## KZr5S8 [C2/m]
DFT-r2SCAN results
volume: 22.1 Å³ per atom

## orthorhombic Au4 Ba1 La1 [No. 65]
vdW-DF3-opt2 results
volume: 26.0 Å³ per atom

## orthorhombic Ag2 Cl3 Rb1 [No. 63]
r²SCAN+rVV10 results
volume: 27.8 Å³ per atom

## NdHoCl3 [C2/m]
r²SCAN+rVV10 results
volume: 26.6 Å³ per atom

## MoTi3C4 [I4/mmm]
DFT (LDA) results
volume: 9.7 Å³ per atom

## rhombohedral BN, -1% biaxial strain in the (0001) plane
GFN1-xTB (tight binding) results
volume: 9.1 Å³ per atom
measured: unstrained BN (F-43m): volume 5.91 Å³/atom (diffraction)

## rhombohedral S2 Sn1 Zn1 [No. 160]
r²SCAN+rVV10 results
volume: 24.3 Å³ per atom

## tetragonal Al8 Sc1 [No. 139]
DFT-r2SCAN results
volume: 16.7 Å³ per atom

## trigonal B1 Br1 O3 Pb2 [No. 150]
DFT (LDA) results
volume: 19.3 Å³ per atom

## orthorhombic PtGe
DFT-HSE06 results
volume: 16.2 Å³ per atom
measured: volume 16.14 Å³/atom (diffraction)

## tetragonal Mn1 O7 Si2 Sr2 [No. 113]
r²SCAN+U results
volume: 14.2 Å³ per atom
measured: volume 14.21 Å³/atom (293 K, diffraction)

## V6PtSn [Pm-3]
DFT-r2SCAN results
volume: 14.6 Å³ per atom